formula	symmetry	case	method	result	observed
KTlIn₂Cl₄	P2/m, monoclinic	-	evGW0@r²SCAN	theoretical smallest direct gap 3.569 eV	-
WSSe	Cm, monoclinic	-	HSE06+D3(BJ)	theoretical smallest direct gap 2.063 eV	WSSe (alloy, P63/mmc): optical gap 1.77 eV (1 layer, micro-photoluminescence peak)
W2SO5	P4mm	+1.2% shear strain between [001] and [110]	mBJ	theoretical smallest direct gap 1.664 eV	-
GaAlAsSb	Pmc21	+1% biaxial strain in the (100) plane	SCAN0	theoretical smallest direct gap 1.593 eV; ΔE vs. the undeformed cell 1.910 meV atom⁻¹; ⟨σ∥⟩ (tension positive) 1.443 GPa	-
Pb₄GeTe₅	Immm, orthorhombic	at the lattice parameters of Pb₄SnTe₅	hybrid DFT (HSE06)	theoretical smallest direct gap 1.025 eV	-
zinc telluride	I4/m, tetragonal	-	hybrid DFT (HSE06)	theoretical smallest direct gap 2.113 eV	ZnTe (sphalerite, F-43m): band gap 2.25 eV (at Γ)
Sb₂STe₂	Cm, monoclinic	-	DFT (r2SCAN)	theoretical smallest direct gap 0.685 eV	-
KLiHgSe₂	I4̄m2, tetragonal	-	MVS	theoretical smallest direct gap 1.888 eV	-
2H-barium nickelate	-	+2% biaxial strain in (0001), no Poisson relaxation	hybrid DFT (HSE06)	theoretical smallest direct gap 3.224 eV; hole eff. mass (directional harmonic avg.) 5.675 mₑ; ⟨σ∥⟩ (tension positive) 4.131 GPa	-
Y₂In₂GaN₅	R3̄m, rhombohedral	ε_biax = -0.75% in the (101̄0) plane	hybrid DFT (HSE06)	theoretical smallest direct gap 2.507 eV; ΔE vs. the undeformed cell 1.310 meV atom⁻¹; ⟨σ∥⟩ (tension positive) -2.295 GPa	-
CuSbTe	Pnma, orthorhombic	(100) facet, 12.8 Å slab	hybrid DFT (HSE06)	theoretical smallest direct gap 0.764 eV	-
Li₃BrICl	Cc, monoclinic	ε_biax = -1.5% in the (100) plane	evGW@r²SCAN	theoretical smallest direct gap 7.559 eV	-
In₃Al₂P₄Sb	R3m, rhombohedral	-	hybrid DFT (HSE06)	theoretical smallest direct gap 1.074 eV	-
Na₂Li₂BaP₂	R3̄m, rhombohedral	-	hybrid DFT (HSE06)	theoretical smallest direct gap 1.839 eV; hole eff. mass (directional harmonic avg.) 0.490 mₑ; shear modulus (VRH average) 27.73 GPa; Hill Young's modulus EH 66.31 GPa; elastic modulus C11 80.68 GPa; elastic modulus C12 18.69 GPa	-
MgPbMo2O8	I-4	-	hybrid DFT (HSE06)	theoretical smallest direct gap 3.839 eV; hole eff. mass (directional harmonic avg.) 1.766 mₑ	-
Sn₄PtS₈Se₂	Cm, monoclinic	nanosheet, 2-layer	HSE06+D3(BJ)	theoretical smallest direct gap 2.030 eV	-
ε-bismuth trioxide	-	-	revTPSS	theoretical smallest direct gap 2.356 eV	Bi2O3 (β, tetragonal, P-421c): band gap 2.58 eV
tungsten difluoride dioxide	Cmcm, orthorhombic	-	rVV10	theoretical smallest direct gap 3.918 eV	-
Rb₂AuCl	Fm3̄m, cubic	at the lattice parameters of Cs₂AuCl	hybrid DFT (HSE06)	theoretical smallest direct gap 3.824 eV	-
C₄H₂N₁₀O₇	Pc, monoclinic	-	DFT-LDA	theoretical smallest direct gap 2.130 eV	-
Tl₂SeI₄	I4/mmm, tetragonal	(101) facet, 5.9 Å slab	hybrid DFT (HSE06)	theoretical smallest direct gap 2.371 eV	-
Cu₃AgTiTe₄	I222, orthorhombic	ε_biax = -1.6% in the (001) plane	hybrid DFT (HSE06)	theoretical smallest direct gap 1.750 eV	-
mercury(II) fluoride	Fm3̄m, cubic	-	rSCAN	theoretical smallest direct gap 1.470 eV	-
ScGa₂AlN₄	Cmmm, orthorhombic	ε_biax = +1% in the (010) plane	evGW0@r²SCAN	theoretical smallest direct gap 1.548 eV	-
La₃NOS₂	C2/m, monoclinic	(110) facet, 7.8 Å slab	hybrid DFT (HSE06)	theoretical smallest direct gap 2.906 eV	-
CsKCu₂C₄	P4/mmm, tetragonal	ε_biax = +1.5% in the (001) plane	optB88-vdW	theoretical smallest direct gap 2.082 eV	-
In5AlP5Sb	P3m1	+1% uniaxial strain along [1-100]	hybrid DFT (HSE06)	theoretical smallest direct gap 0.325 eV	-
Na2H4GaO4Cl	P4/nmm	-	evGW0@r²SCAN	theoretical smallest direct gap 7.771 eV	-
lead(II) telluride	P6₃/mmc, hexagonal	uniaxial strain ∥ [112̄0]: -0.8%	hybrid DFT (HSE06)	theoretical smallest direct gap 0.501 eV; ΔE vs. the undeformed cell 0.280 meV atom⁻¹; σ (uniaxial, tension positive) -0.313 GPa	unstrained PbTe (rocksalt, Fm-3m): smallest direct gap 0.32 eV (300 K)
CuPS3	P42/mnm	+2.4% uniaxial strain along [001]	DD-r²SCANH	theoretical smallest direct gap 2.511 eV	unstrained CuPS3 (P42/mnm): band gap 2.2 eV (298 K, UV-vis diffuse reflectance)
Hg2GeTe4	I-4	+3.38% shear strain between [001] and [100]	hybrid DFT (HSE06)	theoretical smallest direct gap 0.794 eV; ΔE vs. the undeformed cell 2.149 meV atom⁻¹; shear component of the stress tensor 0.610 GPa	unstrained Hg2GeTe4 (I-4): band gap 0.4 eV (polycrystal, Goldsmid-Sharp estimate from the measured Seebeck maximum)
wurtzite beryllia	P6₃mc, hexagonal	uniaxial strain ∥ [112̄0]: -1%	DFT (r2SCAN)	theoretical smallest direct gap 8.582 eV	unstrained BeO (wurtzite, P63mc): band gap 10.6 eV